- AlPO4 (α-quartz structure, P3121, Z = 3, 173 K, diffraction): cell volume (experimental) 229.5 Å³, or 12.75 Å³ per atom
- Pr(OH)3 (hexagonal, P63/m, 14 atoms per cell): cell volume (experimental) 136.3 Å³, or 9.74 Å³ per atom
- IrO2 (tetragonal, P42/mnm, Z = 2): cell volume (experimental) 63.83 Å³, or 10.64 Å³ per atom
- LiBi (α, tetragonal, P4/mmm, 2 atoms per cell): cell volume (experimental) 47.98 Å³, or 23.99 Å³ per atom
- DyCuTe2ClO6 (P21/c, Z = 4, 293 K, diffraction): cell volume (experimental) 725 Å³, or 16.48 Å³ per atom
- BaSm2ZnO5 (Pnma, 36 atoms per cell, diffraction): cell volume (experimental) 525.3 Å³, or 14.59 Å³ per atom
- CsF (Fm-3m, 8 atoms per cell, diffraction): cell volume (experimental) 216.9 Å³, or 27.11 Å³ per atom
- PbS (rock-salt, Fm-3m, Z = 4, 298 K): cell volume (experimental) 206.4 Å³, or 25.80 Å³ per atom
- In2Ga2CuO7 ((2,1)-type, P63/mmc, Z = 2): cell volume (experimental) 275.9 Å³, or 11.50 Å³ per atom
- H2C2O (Pca21, 120 atoms per cell, 293 K, diffraction): cell volume (experimental) 1153 Å³, or 9.61 Å³ per atom
- Cr3P (tetragonal, I-4, 32 atoms per cell): cell volume (experimental) 384.7 Å³, or 12.02 Å³ per atom
- TiSe (NiAs type, P63/mmc, 4 atoms per cell): cell volume (experimental) 68.63 Å³, or 17.16 Å³ per atom
- Y3Sc2Al3O12 (garnet, Ia-3d, Z = 8): cell volume (experimental) 1848 Å³, or 11.55 Å³ per atom
- BaTe3 (P-421m, 8 atoms per cell): cell volume (experimental) 277.5 Å³, or 34.69 Å³ per atom
- Th3Pd5 (P-62m, Z = 1, diffraction): cell volume (experimental) 172.6 Å³, or 21.57 Å³ per atom
- Sn (cubic (FCC lattice), Fd-3m, 8 atoms per cell): cell volume (experimental) 273.5 Å³, or 34.19 Å³ per atom
- Dy2Ti2O7 (cubic pyrochlore, Fd-3m, 88 atoms per cell, single crystal, 289 K, neutron Larmor diffraction): cell volume (experimental) 1040 Å³, or 11.81 Å³ per atom
- GaH7C3S2 (P-1, 26 atoms per cell, 180 K, diffraction): cell volume (experimental) 300.6 Å³, or 11.56 Å³ per atom
- NpAs (NaCl type, Fm-3m, Z = 4): cell volume (experimental) 198.7 Å³, or 24.83 Å³ per atom
- ZrSiSe (PbFCl type, P4/nmm, Z = 2, X-ray diffraction): cell volume (experimental) 110.2 Å³, or 18.36 Å³ per atom
- LuSi2 (P6/mmm, Z = 1, diffraction): cell volume (experimental) 49.32 Å³, or 16.44 Å³ per atom
- FeH7C2PO8 (P21/c, 76 atoms per cell, 130 K, diffraction): cell volume (experimental) 659.3 Å³, or 8.67 Å³ per atom
- HfH2 (I4/mmm, Z = 2, diffraction): cell volume (experimental) 52.75 Å³, or 8.79 Å³ per atom
- Fe7P8O28 (C2221, 172 atoms per cell, 293 K, diffraction): cell volume (experimental) 1935 Å³, or 11.25 Å³ per atom